DFT results

delafossite CuO2Rh (space group R-3m) by r2SCAN+rVV10 => volume 12 Å³/atom; vs lab value: volume = 11.71 Å³/atom (diffraction)
Ba2H3IO3 (space group P-62m) by r2SCAN+rVV10 => volume 17 Å³/atom
CaHScSi (space group P-6m2) by GGA-PBEsol => volume 19 Å³/atom
AlAu2Ti (space group Fm-3m) by EAM (force field) => volume 18 Å³/atom
H6LuO6P3 (space group R-3) by GGA-PBEsol => volume 12 Å³/atom
rhodium silicide (space group P21/c) by r²SCAN => volume 13 Å³/atom; vs lab value: volume = 13.04 Å³/atom (diffraction)
2H-tin(IV) sulfide (space group P-3m1), +1% (0001) biaxial strain by PBE+D3(BJ) => volume 23 Å³/atom
CCrGeV (space group P63mc), without spin polarization by r²SCAN => volume 11 Å³/atom
LiPO3 (space group Pna21) by r2SCAN+rVV10 => volume 13 Å³/atom; vs lab value: LiPO3 (P21/c): volume = 11.91 Å³/atom (diffraction)
Ag2AlCu (space group I-4m2) by AM05 => volume 15 Å³/atom
rocksalt magnesia, 3 GPa by GGA-PBEsol => volume 9 Å³/atom; vs lab value: MgO (Fm-3m) at ambient pressure: volume = 9.34 Å³/atom (diffraction)
RuTi2C2N (space group P-3m1) by r²SCAN => volume 10 Å³/atom
Cs2MnO4 (space group Cmc21) by r2SCAN+U => volume 21 Å³/atom; vs lab value: Cs2MnO4 (Pnma): volume = 20.99 Å³/atom (diffraction)
α-quartz SiO2 (space group P3121) by PBEsol+D3 => volume 12 Å³/atom; vs lab value: volume = 12.56 Å³/atom (diffraction)
β-silicon carbide, [110] axis strained uniaxially by -1.6% by MACE-MPA-0 (machine-learned potential) => volume 10 Å³/atom; vs lab value: unstrained SiC (F-43m): volume = 10.35 Å³/atom (diffraction)
Nb2Ni3Ga (space group P63/mmc) by r²SCAN => volume 13 Å³/atom
TiP-type zirconium monoarsenide by MACE-MPA-0 (machine-learned potential) => volume 21 Å³/atom; vs lab value: volume = 20.16 Å³/atom (diffraction)
Pd6As2P (space group I4/mmm) by BEEF-vdW => volume 17 Å³/atom
NbMoCSi (space group P3m1) by GGA-PBEsol => volume 13 Å³/atom
Li3P2 (space group Immm) by GGA-PBEsol => volume 15 Å³/atom
NaO6SbW (space group P21) by r²SCAN => volume 12 Å³/atom
AlB2-type niobium diboride by PBE+rVV10L => volume 9 Å³/atom
ThPaPt4 (space group I4mm) by r²SCAN => volume 20 Å³/atom
CeRu6B5 (space group P-6) by r²SCAN => volume 12 Å³/atom